DFT results

Mg6Se5S (P-62m, #189) by PBEsol -> atomic volume 19.8 A^3/atom
BiMgZnSc3S8 (R3m) by HSE06 -> atomic volume 22.2 A^3/atom
Rh-Li-Ga compound RhLi2Ga (P4/mmm, #123) by AM05 -> atomic volume 13.4 A^3/atom; vs observed: RhLi2Ga (F-43m): volume 13.72 Å³/atom (diffraction)
Ga12PoS11 (P1, #1) by HSE06+D3 -> atomic volume 21.8 A^3/atom